{"compound": "Co3GeTe4", "space_group": "I-42m", "method": "DFT (r2SCAN)", "ΔEf [eV per atom]": 0.1}
{"compound": "A15 Cr3Ga", "space_group": "Pm-3n", "method": "hybrid DFT (HSE06)", "ΔEf [eV per atom]": -0.1, "expt.": "formation enthalpy = -47.2 kJ/mol (powder, 298 K, direct synthesis calorimetry)"}
{"compound": "Li7Ag2", "space_group": "P-31m", "method": "BEEF-vdW", "ΔEf [eV per atom]": -0.1}
{"compound": "Mg2Pt3In", "space_group": "P-3m1", "method": "DFT (r2SCAN)", "ΔEf [eV per atom]": -0.8}
{"compound": "Ca2PbGeTe4", "space_group": "Cm", "method": "r²SCAN+rVV10", "ΔEf [eV per atom]": -1.1}
{"compound": "Cs2Ca2PAs", "space_group": "P4mm", "method": "AM05", "ΔEf [eV per atom]": -0.8}
{"compound": "Au5In2Al", "space_group": "Cm", "method": "DFT (r2SCAN)", "ΔEf [eV per atom]": -0.2}
{"compound": "CsRbIn2Cl4", "space_group": "P2/m", "method": "r²SCAN+rVV10", "ΔEf [eV per atom]": -1.6}